By experiment, one obtains for Pb0.95Sn0.05Se (Fm-3m, transverse, 4.2 K) an electron mass of 0.022 m_e. Measurements on Ga2O3 (C2/m, beta, monoclinic) yield an electron mass of 0.28 m_e. Measurements on Cd2SnO4 (Fd-3m) yield an electron mass of 0.35 m_e.